Simulation summary

Q: What does LDA give for GaBNAs (P-6m2) (under biaxial strain of +1% in the (0001) plane, other dimensions fixed)?
A: The theoretical band gap is 0.00 eV.

Task: estimate the PBE result for ZrHf2C3 (Immm).
Answer: volume 12.8 Å³ per atom

Task: estimate the r2SCAN+rVV10 result for BiSeBr (Pnma).
Answer: field gradient Vzz at Br -17.40 10²¹ V/m², asymmetry η of the gradient at Br 0.42, quadrupole resonance frequency of ⁷⁹Br 66.9 MHz and quadrupole coupling of ⁷⁹Br 129.9 MHz

Q: What does r2SCAN+rVV10 give for EuB2O3F2 (P31m)?
A: The formation energy is -3.19 eV per atom.

Task: estimate the PBEsol result for double perovskite LiLa2TaO6 (biaxial ε∥ = +2%, (001) plane).
Answer: longest distance from O to its first shell of neighbours 2.457 Å and strain normal to the (001) plane -1.786 %

Task: estimate the r2SCAN result for TlCN (R3m).
Answer: density 6.29 g/cm³, energy above competing phases 374 meV/atom and cohesive energy 4.46 eV/atom
Measurements on TlCN (CsCl type, Pm-3m) find a density of 5.96 g/cm³.

Task: estimate the r2SCAN result for U4W2Co9B4 (P6/mmm).
Answer: density 13.50 g/cm³, cohesive energy 5.71 eV/atom and states at Fermi level 0.641 per eV per atom

Task: estimate the PBE result for KRuO3 (R-3).
Answer: magnetisation μ0M in PBE 0.00 T

Q: What does PBEsol give for NbCr2Al (P42/mmc)?
A: The formation energy is 0.03 eV per atom.

Q: What does MEAM (force field) give for wurtzite AlN (biaxial ε∥ = -1%, (0001) plane)?
A: The energy relative to the unstrained cell is 2.386 meV/atom and the mean in-plane stress, positive in tension is -3.730 GPa.

Q: What does r2SCAN+rVV10 give for InTaOCl4 (C2)?
A: The net magnetic moment is 0.00 μB per atom.

Q: What does a learned potential, at 300 K with vibrations, on a structure that the potential relaxed and DFT didn't give for La3Tl4Ge (I4/mcm)?
A: The volume at 300 K with vibrations by a learned potential is 28.26 Å³ per atom.

Task: estimate the r2SCAN result for CaAl2O4-II.
Answer: net magnetic moment 0.00 μB per atom

Q: What does r2SCAN give for body-centered cubic Ag (remark: doubtful)?
A: The density of states within about 0.2 eV of the Fermi level is 0.271 states/eV per atom.

Task: estimate the LDA result for bcc Nb (uniaxial ε_[110] = -3%, ε⊥ = 0).
Answer: density of states within about 0.2 eV of the Fermi level 1.480 states/eV per atom and mean Fermi velocity 5.700 10⁵ m/s

Task: estimate the r2SCAN result for AuGe2Te3 (P-3m1).
Answer: formation energy 0.01 eV per atom

Q: What does r2SCAN give for SrAlCH (P3m1)?
A: The net magnetic moment is 0.00 μB per atom.

Task: estimate the r2SCAN+rVV10 result for K2Ti2O5·2H2O (C2/m).
Answer: density 2.73 g/cm³, energy above competing phases 5 meV/atom and cohesive energy 4.95 eV/atom

Q: What does r2SCAN+rVV10 give for K2(BF4)F (P21/c)?
A: The formation energy is -3.18 eV per atom.

Task: estimate the PBEsol result for cubic perovskite CsSrCl3.
Answer: mean electron effective mass 0.41 electron masses

Q: What does PBEsol give for B11 ZrAg?
A: The resistivity from phonons at 300 K (in the basal plane) is 14.18 μΩ cm, the resistivity from phonons at 300 K (along c) is 15.94 μΩ cm, the electron-phonon coupling constant λ is 0.270 and the electrons' mean free path at 300 K is 9.182 nm.

Q: What does SevenNet-0+D3(BJ) (machine-learned potential) give for CsBrF6 (R-3)?
A: The volume is 17.8 Å³ per atom.
Experiment gives it a volume of 17.48 Å³/atom (diffraction).

Q: What does DD-r2SCANH with spin-orbit coupling give for Hg3SnF6 (P-1)?
A: The theoretical band gap is 3.94 eV.

Q: What does r2SCAN, from the optical spectrum give for Bi2Te (P-3m1)?
A: The plasma energy of the free electrons is 10.17 eV.